Q: What does G0W0@r2SCAN give for tetragonal barium trisulfide [P-421m] (start: r²SCAN)?
A: The minimum direct gap from r²SCAN-based G₀W₀ is 3.06 eV and the difference between the direct and fundamental band gaps (G0W0 from r2SCAN) is 0.03 eV.
Experiment gives BaS3 (P-421m) an optical gap of 2.6 eV (give or take 0.1, at room temperature, from a Tauc plot of transmittance, on a polycrystalline film).

Task: estimate the r²SCAN result for monoclinic RbHTeO3 [Pc].
Answer: calculated band-gap energy 3.45 eV